{"formula": "LaScO3 (lanthanum scandium oxide)", "sg": "R-3c", "xc": "DFT (r2SCAN)", "calculated band gap E_g [eV]": 4.62, "experimental value": "LaScO3 (Pnma): band gap = 6.0 eV (onset of optical conductivity)"}
{"formula": "α-Ga2O3", "sg": "R-3c", "xc": "hybrid DFT (HSE06)", "calculated band gap E_g [eV]": 4.64, "experimental value": "band gap = 5.1 eV (α, corundum)"}
{"formula": "NaNpSn2I8", "sg": "P2/m", "xc": "r²SCAN+U", "calculated band gap E_g [eV]": 2.09}
{"formula": "Mo2S3 (molybdenum(III) sulfide)", "sg": "P2_1/m", "xc": "BLYP", "calculated band gap E_g [eV]": 0.00}